Computed values

According to r²SCAN, Ti3C (space group Immm) has an energy above hull of 80 meV/atom, a cohesive energy of 5.90 eV/atom, a states at Fermi level of 0.90 per eV per atom, an unenhanced Sommerfeld coefficient of 8.48 mJ/(mol K²) and a density of 4.42 g/cm³.

At the r²SCAN level, Cr3Tl2S6 (space group C2/m, monoclinic) shows an energy above hull of 14 meV/atom, a cohesive energy of 3.80 eV/atom, a states at Fermi level of 0.15 per eV per atom, an unenhanced Sommerfeld coefficient of 3.7 mJ/(mol K²), a density of 5.36 g/cm³ and a formation energy with spin-orbit coupling of -0.829 eV/atom.

According to r²SCAN+rVV10, Si36.1Zr4.9O13N46 glass (remark: a learned potential made the glass) has a vibrational entropy at 300 K of 1.38 k_B per atom and a zero-point energy of 105 meV/atom.

According to r²SCAN, Ag3In in which tin replaces 2 of 5 indium atoms has a volume change on forming from the elements of -5.66 %, a heat of formation of -0.0176 eV/atom and an energy above competing phases of 0.016 eV/atom.

At the r²SCAN level, Ta4CN (space group C2/m, monoclinic) shows an isochoric heat capacity (50 K) of 28.8 J/(mol K), an isochoric heat capacity (100 K) of 69.6 J/(mol K), an isochoric heat capacity (200 K) of 103.8 J/(mol K), an isochoric heat capacity (298 K) of 121.8 J/(mol K), an isochoric heat capacity (600 K) of 141.0 J/(mol K) and an isochoric heat capacity (1000 K) of 146.4 J/(mol K).

According to r²SCAN, Ba2ZnGa3Ge4 (space group P-4m2) has an energy above hull of 57 meV/atom, a cohesive energy of 3.38 eV/atom, a states at Fermi level of 0.22 per eV per atom, an unenhanced Sommerfeld coefficient of 5.3 mJ/(mol K²) and a density of 6.17 g/cm³.

At the r²SCAN+rVV10 level, γ-indium(II) selenide (InSe) shows a volume at 300 K of 29.73 Å³/atom, a density at 300 K of 5.41 g/cm³, a static bulk modulus of 25 GPa, a bulk modulus at 0 K of 25 GPa, a bulk modulus at 300 K of 23 GPa and a heat capacity at constant pressure at 300 K of 48.2 J/(mol K). As measured, it has a density of 5.59 g/cm³ (rhombohedral), a bulk modulus of 35 GPa (3-layer polytype, ultrasonic measurement) and a heat capacity of 49.42 J/(mol K) (298.15 K, adiabatic calorimetry).

At the r²SCAN level, BaPd2Ga2 (space group C2/c) shows an energy above hull of 15 meV/atom, a cohesive energy of 3.91 eV/atom, a states at Fermi level of 0.41 per eV per atom, an unenhanced Sommerfeld coefficient of 4.85 mJ/(mol K²) and a density of 7.29 g/cm³.

At the r²SCAN level, GaCuPtBa (space group R3m, rhombohedral) shows an energy above hull of 82 meV/atom, a cohesive energy of 4.22 eV/atom, a states at Fermi level of 0.55 per eV per atom, an unenhanced Sommerfeld coefficient of 5.16 mJ/(mol K²), a density of 8.28 g/cm³ and a formation energy with spin-orbit coupling of -0.595 eV/atom.

At the r²SCAN, harmonic, at constant volume level, Mg2SeS (space group R-3m, rhombohedral) shows a harmonic heat capacity at 298 K by r2SCAN of 92.0 J/(mol K).

At the r²SCAN level, CaMg2Zn2Ga2 (space group R-3m) shows an energy above hull of 15 meV/atom, a cohesive energy of 2.33 eV/atom, a states at Fermi level of 0.23 per eV per atom, an unenhanced Sommerfeld coefficient of 3.78 mJ/(mol K²) and a density of 4.25 g/cm³.

According to a learned potential, harmonic, at constant volume, without any electrons' part, on a structure that the potential relaxed and DFT didn't, NiHf6Sb2 (space group P-62m, hexagonal) has a harmonic heat capacity at 298 K by a learned potential of 216.0 J/(mol K).

According to r²SCAN+U, MoLaSr2O6 (space group P21/c, monoclinic) has an isochoric heat capacity (50 K) of 46 J/(mol K), an isochoric heat capacity (100 K) of 107 J/(mol K), an isochoric heat capacity (200 K) of 177 J/(mol K), an isochoric heat capacity (298 K) of 209 J/(mol K), an isochoric heat capacity (600 K) of 237 J/(mol K) and an isochoric heat capacity (1000 K) of 245 J/(mol K).

According to r²SCAN, IrNbTi3 (space group P-1, triclinic) has an energy above hull of 63 meV/atom, a cohesive energy of 5.95 eV/atom, a states at Fermi level of 1.02 per eV per atom, an unenhanced Sommerfeld coefficient of 12.00 mJ/(mol K²), a density of 8.81 g/cm³ and a formation energy with spin-orbit coupling of -0.430 eV/atom.

At the PET-OMAD-S (machine-learned potential) level, tantalum tetratelluride (TaTe4) (space group P4/mcc, tetragonal) shows an entropy at 298.15 K of 216.15 J/(mol K).

At the r²SCAN level, Pd3NiTi2ZrAs4 (space group Pm, monoclinic) shows an energy above hull of 31 meV/atom, a cohesive energy of 4.74 eV/atom, a states at Fermi level of 0.17 per eV per atom, an unenhanced Sommerfeld coefficient of 4.5 mJ/(mol K²) and a density of 7.87 g/cm³.

At the r²SCAN level, Au3Sn2Si (space group C2/c) shows an energy above hull of 84 meV/atom, a cohesive energy of 3.58 eV/atom, a states at Fermi level of 0.36 per eV per atom, an unenhanced Sommerfeld coefficient of 5.04 mJ/(mol K²), a density of 10.38 g/cm³ and a formation energy with spin-orbit coupling of -0.023 eV/atom.

According to r²SCAN, SnGaZr4 (space group P4/mcc, tetragonal) has an energy above hull of 46 meV/atom, a cohesive energy of 5.32 eV/atom, a states at Fermi level of 0.79 per eV per atom, an unenhanced Sommerfeld coefficient of 11.16 mJ/(mol K²), a density of 7.07 g/cm³ and a formation energy with spin-orbit coupling of -0.514 eV/atom.

According to r²SCAN+rVV10, La32.7Mg10.9O49N7.3 glass (remark: a learned potential made the glass) has a vibrational entropy at 300 K of 3.03 k_B per atom and a zero-point energy of 51.7 meV/atom.

At the PBEsol+DMFT level, CaMgCo4 (space group F-43m) shows an electronic heat capacity coefficient γ of 123.84 mJ/(mol K²).

According to r²SCAN+rVV10, 1T-ZrTe2 (space group P-3m1) has a vibrational entropy (50 K) of 18.6 J/(mol K), a vibrational entropy (100 K) of 52.2 J/(mol K), a vibrational entropy (200 K) of 97.8 J/(mol K), a vibrational entropy (298 K) of 126.3 J/(mol K), a vibrational entropy (600 K) of 177.9 J/(mol K) and a vibrational entropy (1000 K) of 216.0 J/(mol K). Experiment gives it a standard entropy of 124.2 J/(mol K) (298.15 K, low-temperature calorimetry).

At the r²SCAN+U level, ScCrO4 (space group Fddd) shows a vibrational entropy (50 K) of 5.4 J/(mol K), a vibrational entropy (100 K) of 25.2 J/(mol K), a vibrational entropy (200 K) of 73.8 J/(mol K), a vibrational entropy (298 K) of 114.0 J/(mol K), a vibrational entropy (600 K) of 202.2 J/(mol K) and a vibrational entropy (1000 K) of 274.2 J/(mol K).

At the r²SCAN level, UCa2Li3Se6 (space group C2/m, monoclinic) shows an isochoric heat capacity (50 K) of 97 J/(mol K), an isochoric heat capacity (100 K) of 204 J/(mol K), an isochoric heat capacity (200 K) of 269 J/(mol K), an isochoric heat capacity (298 K) of 284 J/(mol K), an isochoric heat capacity (600 K) of 295 J/(mol K) and an isochoric heat capacity (1000 K) of 298 J/(mol K).

According to PBEsol+DMFT, Nb3Ta3Te2 (space group R32, rhombohedral) (1/1 SL) has an electronic heat capacity coefficient γ of 10.848 mJ/(mol K²).